Computed values

We ran r²SCAN on the Mössbauer signal from 99Ru nuclei in BaY₃Ru in Pmma, orthorhombic and found that its isomer shift at Ru nuclei with respect to a metallic Ru absorber is 0.16 mm/s. When famatinite-type In₃GaAs₄ in I-42m, tetragonal (+3% uniaxial strain along [001]) is calculated with CAM-B3LYP, the calculated minimum direct energy gap is 2.401 eV. Experimentally, unstrained In3GaAs4 (alloy, F-43m) has a band gap of 0.57 eV (13 K, photoluminescence). We ran CHGNet 0.3.0 (machine-learned potential) on Mg2VO3 in C2/m (remark: doubtful) and found that its modulus of rigidity (Hill average) is 55.72 GPa, its Young's modulus (Voigt–Reuss–Hill average) is 135.5 GPa, its Poisson's ratio (Hill) is 0.216, its longitudinal wave velocity of the polycrystalline aggregate is 6.136 km s⁻¹, its transverse wave speed cT in a polycrystalline solid is 3.692 km s⁻¹ and its elastic Debye temperature θD is 564.5 K. We ran r²SCAN on SrZn₂O₃ in Immm, orthorhombic and found that its low-frequency dielectric constant is 21.4. When BaBOF₃ in P2₁/c, monoclinic (at 300 K) is calculated with r²SCAN, the κL is 2.0 W/(m K), the isotopically pure κph is 2.1 W/(m K), the polycrystalline lattice thermal conductivity (100 nm grain size) is 1.8 W/(m K), the phonon thermal diffusivity is 0.89 mm²/s, the heat capacity at constant volume (Cv) is 2.30 MJ/(m³ K) and the heat-capacity-weighted mean anharmonic linewidth relative to frequency (%) is 3.0. When oxygen substituting for arsenic in BaSr₂As₂ in P-3m1, trigonal (in the growth that favours it most) is calculated with r²SCAN+rVV10 with HSE06 band edges, the defect formation energy ΔHD,q (q = +1, EF = EV) is 0.31 eV, the defect formation energy ΔHD,q (q = 0, EF = EV) is 1.81 eV and the defect formation energy ΔHD,q (q = -1, EF = EV) is 3.94 eV. When CsNaVSe₃ in Cmcm, orthorhombic is calculated with r²SCAN+rVV10, the conduction-band density-of-states effective mass is 2.3 m₀, the Nc at 300 K is 8.5e+19 cm^-3, the energy distance to the next-lowest conduction band with the same spin orientation is 0.00 eV, the separation between Ec↑ and Ec↓ is 0.72 eV, the effective mass of holes is 4.9 m₀ and the DOS effective mass m*_DOS (holes) is 7.5 m₀. When RbNpO₃ in Pm-3m, cubic is calculated with r²SCAN, the magnetic moment on the neptunium atom is 1.84 μ_B and the magnetic moment on the oxygen atom is -0.07 μ_B. We ran r²SCAN+rVV10 on Y₄CBiSb in Cmcm, orthorhombic and found that its bulk modulus B0 is 71 GPa. When rock-salt MnSe is calculated with WC (remark: not the ground state), the cell volume per atom is 18.1 Å³/atom. When it is measured, the volume is 20.66 Å³/atom (diffraction). When Ca₃MnNi₈ in R3m, rhombohedral is calculated with r²SCAN+SOC, the hardness parameter κ is 0.59, the BH_max limit is 46 kJ/m³ and the μ₀M_spin is 0.48 T. When a Zr/Ga₂AsSb(110) Schottky junction is calculated with r²SCAN with HSE06 band edges (remark: this method failed a lab check: a barrier's change between two contacts on one III–V crystal; this method failed a lab check: a barrier's change between two nitrides or other such compounds on Si or Ge), the ΦBp is 0.34 eV. We ran GGA-PBEsol on FeCu₂Al₇ in P4/mnc, tetragonal and found that its electrical resistivity along the a axis at 300 K is 32 μΩ·cm and its ρc(300 K) is 45 μΩ·cm. We ran r²SCAN+rVV10 on Fr2NbIBr5 in I4mm and found that its magnetization M is 0.11 Bohr magnetons per atom. We ran r²SCAN+rVV10 on Cs₃La₂BiSe₆ in C2/m, monoclinic and found that its energy above hull (E_hull) is 2 meV atom⁻¹, its cohesive energy Ec is 4.17 eV/atom, its crystal density is 5.38 g/cm³ and its E_form (SOC) is -1.677 eV/atom. When V3MoRh2 in Cmmm is calculated with r²SCAN, the ΔHf is -0.27 eV/atom.